Simulation summary

- tetragonal Zr2Hf2C (space group P4/mmm, No. 123): SevenNet-0 (machine-learned potential) arithmetic mean of the Voigt and Reuss shear moduli 37.93 GPa, Hill-averaged Young's modulus 104.0 GPa, c11 256.1 GPa, c12 84.62 GPa, c13 77.19 GPa, c33 226.2 GPa
- trigonal ordered WPbS2.5Se1.5 (space group P3m1, No. 156): EV93 electronic density of states near the Fermi level (within about 0.4 eV) 0.417 states/eV per atom
- tetragonal Ni2LaAs2 (space group I4/mmm, No. 139), under biaxial strain of +0.75% in the (001) plane: HSE06 hybrid DFT frequency of the lowest Γ-point optical mode (negative values denote imaginary frequencies) 35.47 cm-1
- cubic ordered In0.875Al0.125P (space group F-43m, No. 216), 2p3/2 core orbital of aluminum: HSE06 hybrid DFT electron binding energy with the valence band edge Ev taken as zero 72.88 eV
- cubic CuMoFr2I6 (space group Fm-3m, No. 225): PBEsol+U (remark: not the ground state) highest spin magnetic moment among all atomic sites 2.382 μB
- monoclinic Cs3BAsP (space group Cc, No. 9): r2SCAN meta-GGA total magnetic moment per atom 0.00 Bohr magnetons per atom
- tetragonal CuSrSeF (space group P4/nmm, No. 129), under biaxial strain of -0.75% in the (001) plane: HSE06 hybrid DFT calculated minimum direct energy gap 2.538 eV, median photon energy hν for optical transitions 7.144 eV [lab value: CuSrSeF (P4/nmm): optical gap = 2.8 eV (at an unstated temperature, by optical transmission, on a film)]
- SrPdCl6 (space group R-3m): r²SCAN+rVV10 (remark: has imaginary modes; without LO-TO splitting) highest Γ-point phonon frequency 331 cm-1